DFT results

tetragonal Ga2GeTe [P-4m2, no. 115]
functional: r²SCAN+rVV10
density: 5.40 g cm⁻³
cohesive energy: 3.37 eV per atom

Sr2ZnAsP [Cmc21]
functional: r²SCAN+rVV10
remark: without LO-TO splitting
top zone-centre optical mode: 265 cm^-1

tetragonal digallium triselenide [I41md, no. 109]
functional: r²SCAN and r²SCAN+rVV10
remark: signs depend on the cell's orientation
Pockels coefficient r33: -1.63 pm/V
Pockels coefficient r13: 0.31 pm/V
Pockels coefficient r51: -0.21 pm/V

kesterite copper zinc tin sulfide
functional: evGW0@r²SCAN
calculated bandgap: 1.0 eV

tetragonal YbBe2Si2 [P4/nmm, no. 129]
functional: r2SCAN
occupation n_5d per Yb atom: 2.0
centroid of the occupied Yb 5d PDOS (E_F = 0): -4.51 eV
occupation n_4f per Yb atom: 13.7
centroid of the occupied Yb 4f PDOS (E_F = 0): -0.55 eV
occupation n_3p per Si atom: 2.6
centroid of the occupied Si 3p PDOS (E_F = 0): -3.99 eV

tetragonal NbAu2 [I4/mmm, no. 139]
functional: RPA@r²SCAN
formation energy: -0.1 eV per atom

orthorhombic Y2Co3Al9 [Cmcm, no. 63]
functional: r2SCAN
real part ε_1 of the complex permittivity for 633 nm light: 12
imaginary permittivity ε″ at 633 nm: 24

fcc platinum, +1% biaxial strain in the (110) plane, other dimensions held
functional: EAM (force field)
energy difference ΔE with respect to the unstrained lattice: 5.485 meV per atom
mean in-plane normal stress in the tension-positive convention: 5.636 GPa

defect chalcopyrite manganese selenogallate, +1% uniaxial strain along [001]
functional: HSE06
calculated bandgap: 2.5 eV
lab value: unstrained MnGa2Se4 (defective chalcopyrite, I-4): band gap = 2.67 eV (single crystal, 0 K, temperature-dependent optical absorption)

cubic MnCr2Se2S2 [F-43m, no. 216]
functional: r2SCAN
bulk modulus B: 79 GPa

film of tetragonal Ga2AsP(100) [zincblende (110)] on cubic CeO2(110)
functional: r²SCAN+rVV10 with HSE06 band edges
valence band step from CeO2 to Ga2AsP: 2.61 eV
conduction band step from CeO2 to Ga2AsP: 0.89 eV

trigonal SrGaSiH [P3m1, no. 156]
functional: an optimally tuned hybrid (PBE-based, with a spin-orbit correction)
calculated optimally tuned hybrid-functional separation between the lowest direct gap and the fundamental gap: 0.79 eV

tetragonal CdPb2SeTe2 [I-4m2, no. 119]
functional: PBEsol
remark: doubtful
electron effective mass: 0.49 m0

monoclinic Cu2CdIn2Se5 [Cm, no. 8], holes
functional: r²SCAN with spin–orbit coupling
remark: The undoped crystal's own electrons and holes change the coefficient by 10 μV/K or more up to 10¹⁹ per cm³ at 300 K, up to 10²⁰ at 600 K and up to 10²⁰ at 900 K, and the second set's often at heavier doping and lower temperature too. Those values, of which some even have their sign reversed, hang on the gap, and on giving electrons and holes the same relaxation time. r2SCAN can close a real gap. HSE06 gives these bands a gap of 0.58 eV
peak τ-scaled power factor σS²/τ at 600 K under the constraint abs(S) ≥ 100 μV K⁻¹: 11 ×10¹⁰ W/(m K² s)

monoclinic platinic sulfate [C2/m, no. 12], electrons
functional: HSE06 with spin–orbit coupling
maximum power factor divided by relaxation time at room temperature: 6.6 ×10¹⁰ W/(m K² s)
maximum power factor divided by relaxation time at 600 K: 10 ×10¹⁰ W/(m K² s)
maximum power factor divided by relaxation time at 900 K: 11 ×10¹⁰ W/(m K² s)

monoclinic HfO2 [P21/c], interstitial B
functional: r²SCAN with HSE06 band edges
remark: further charges may be stable
zero-phonon energy for hole capture at a centre of charge -1: 4.74 eV
photoluminescence linewidth at room temperature for recombination of a valence-band hole with the defect in charge state -1: 0.64 eV

CaVF5 [C2/c]
functional: r2SCAN
magnetic moment per atom: 0.0 μ_B/atom

CeYH4 [P4/mmm]
functional: r2SCAN
remark: the magnetic order is undecided
maximum atomic magnetic moment μ_max: 0.94 μ_B
spontaneous magnetization: 0.18 T
magnitude of the spin polarization at the Fermi level: 31 %

tetragonal ErBi2O4Cl [P4/mmm, no. 123], magnesium-for-erbium substitution, in the growth that favours it most
functional: r²SCAN with HSE06 band edges
defect formation energy of the +1 charge state for E_F at the valence band edge: 1.81 eV
defect formation energy of the 0 charge state for E_F at the valence band edge: 1.89 eV
defect formation energy of the -1 charge state for E_F at the valence band edge: 2.43 eV

Li6S2Se [I4/mmm]
functional: r2SCAN
lowest q = 0 optical phonon frequency ν_opt (minus sign if imaginary): 122.0 cm^-1
⟨ε_∞⟩: 3.760
orientationally averaged refractive index in the long-wavelength limit: 1.939
extraordinary minus ordinary refractive index: 0.000

tetragonal Sc2Rh3Al [P4/mmm, no. 123]
functional: r2SCAN
electric field gradient V_zz at Sc: 0.10 ×10²¹ V/m²
asymmetry parameter of the electric field gradient at Sc: 0.00
magnitude of e²qQ/h at the Sc site: 0.552 MHz
highest-frequency Sc NQR line: 0.118 MHz
electric field gradient V_zz at Al: -0.91 ×10²¹ V/m²
asymmetry parameter of the electric field gradient at Al: 0.00

cubic V6CuPd [Pm-3, no. 200]
functional: BEEF-vdW
formation energy: 0.0 eV per atom

CaIrO3-type sodium magnesium trifluoride, holes
functional: HSE06 with spin–orbit coupling
S (300 K, doping 1e+18 cm⁻³): 760 μV/K
S (300 K, doping 1e+19 cm⁻³): 563 μV/K
S (300 K, doping 1e+20 cm⁻³): 371 μV/K
S (300 K, doping 1e+21 cm⁻³): 214 μV/K

layered double perovskite Cs4Bi2MnCl12
functional: HSE06
high-frequency relative permittivity: 3.18
index of refraction: 1.78
optical birefringence: 0.001
reflectance R (hν < E_g): 0.079
electronic contribution to the polarizability: 59.5 Å³ per formula unit